The measured ionization energy of francium is 4.07 eV. The ionization energy of radium is 5.28 eV.